Simulation summary

compound, symmetry, system, method, remark, result, measured
Ba5SrAu5, C2/m, -, DFT-r2SCAN, -, elastic constant C11 43.7 GPa; elastic constant C12 11.1 GPa; elastic constant C13 20.3 GPa; elastic constant C22 59.2 GPa; elastic constant C23 10.7 GPa; elastic constant C33 43.2 GPa, -
Pd5P2, C2/c, -, DFT-r2SCAN, -, incompressibility 154 GPa, -
CuNiMn4Se8, F-43m, -, DFT-HSE06, -, calculated energy gap for one spin direction 1.57 eV, -
CaAu4Si2, Cmmm, -, DFT-r2SCAN, -, interband part of Im ε(ω) at a photon energy of 3 eV 11; interband part of Im ε(ω) at a photon energy of 5 eV 6.1, -
Na2Mg2BiP, P4mm, -, r²SCAN shifted to the HSE06 gap, -, calculated absorption threshold measured from the band-gap energy 0.18 eV; direct optical absorption onset E_onset at 10 μm⁻¹ 2.43 eV; 589 nm absorption coefficient due to k-conserving transitions 5.4 per μm; η_max of an ideal 0.5 μm thick solar cell (direct transitions only) 22.4 %, -
Sr3BiI3, Pm-3m, -, r²SCAN+rVV10, -, effective mass of electrons 0.43 mₑ, -
CaV0.5Al1.5O4, Pnma, random solid solution, r²SCAN+U, -, mixing enthalpy 11.7 meV/atom; solid-solution interaction parameter W 0.218 eV per shared site; volumetric mass density 4.15 g cm⁻³; volume expansion relative to Vegard's rule 0.2 %, -
CaMoO3, P21/c, -, r²SCAN+U and HSE06, -, static dielectric constant 23.1, -
C12H12CrO6, R3c, -, r²SCAN+rVV10 shifted to the HSE06 gap, -, n(0) 1.83; optical permittivity ε_opt 3.36; n at 589 nm 1.89; long-wavelength birefringence 0.047; birefringence value (Δn) at λ = 589 nm 0.036; Abbe number Vd 20, -
VFeNiRu, Pmmm, -, DFT-r2SCAN, -, CIE L* 85; CIELAB a* -1; CIELAB b* 0.00; CIELAB chroma C* 1, -
Ba9SrTi10O30, P4, -, r²SCAN+D3, -, formation energy from the elements -3.46 eV atom⁻¹, -
MgGaAt5, P-1, -, r²SCAN+rVV10, -, formation energy from the elements -0.60 eV atom⁻¹, -
glassy Zr0.75Ba0.25O1.43N0.214, -, -, r²SCAN+rVV10, a learned potential made the glass; this method failed its lab check; its conductivities tend to be low, Allen-Feldman thermal conductivity at 100 K 0.395 W m-1 K-1; Allen-Feldman thermal conductivity at 150 K 0.537 W m-1 K-1; Allen-Feldman thermal conductivity at 200 K 0.636 W m-1 K-1; Allen-Feldman thermal conductivity at 250 K 0.704 W m-1 K-1; Allen-Feldman thermal conductivity at 400 K 0.809 W m-1 K-1; Allen-Feldman thermal conductivity at 500 K 0.840 W m-1 K-1, -
Mg3Y3RhSi2, P-62m, -, optB86b-vdW, -, mean density of states in a window of roughly ±0.2 eV centred on EF 0.511 states/eV per atom, -
Cs3SrMg2H9, P-3m1, -, DFT-r2SCAN, -, mean net atomic charge of Cs from Bader analysis 0.74 e; mean net atomic charge of Sr from Bader analysis 1.51 e; mean net atomic charge of Mg from Bader analysis 1.65 e; mean net atomic charge of H from Bader analysis -0.78 e, -
Sr3Al2P4, C2/c, -, r²SCAN+rVV10, -, formation energy from the elements -1.19 eV atom⁻¹, -
AgCuZnGeTe4, I-4, positive charge carriers (holes), HSE06+SOC, -, (S²σ/τ)_max at T = 300 K 4.1 ×10¹⁰ W/(m K² s); (S²σ/τ)_max at T = 600 K 15 ×10¹⁰ W/(m K² s); (S²σ/τ)_max at T = 900 K 32 ×10¹⁰ W/(m K² s), -
"Fm-3m HfO2(110) on R-3 CaMgC2O6(21-34), fit 2", -, -, r²SCAN+rVV10, -, work of separation 1.19 J/m²; shortest film–substrate distance 2.00 Å; interface dipole (ID) -0.390 eV, -
C6H5CuN4O2S, P21/c, -, r²SCAN+rVV10, -, mean atomic volume 10.7 Å3/atom, "volume 11.62 Å³/atom (296 K, diffraction)"
NaLiMgTe2, P3m1, -, DFT-r2SCAN, -, hole effective mass mh* harmonically averaged over directions 0.697 mₑ, -
La3Mo2O10, P1, -, r²SCAN+U shifted to the HSE06 gap, -, n(0) 2.23; optical permittivity ε_opt 4.97; n at 589 nm 2.24; long-wavelength birefringence 0.114; birefringence value (Δn) at λ = 589 nm 0.148; direct optical absorption onset E_onset at 1 μm⁻¹ 1.62 eV, -
Ti3IrC, Imma, -, DFT-r2SCAN, -, real part of the dielectric function at 633 nm 6.7; imaginary part of the dielectric function at 633 nm 19, -
RbNa(NH2)2, Pnma, -, r²SCAN+rVV10, -, energy above hull (E_hull) 0.0 meV/atom; cohesive energy per atom 3.06 eV atom⁻¹; volumetric mass density 2.46 g cm⁻³, -
CaLaIrGa, Amm2, -, DFT-r2SCAN, -, real part of the dielectric function at 633 nm -0.95; imaginary part of the dielectric function at 633 nm 20, -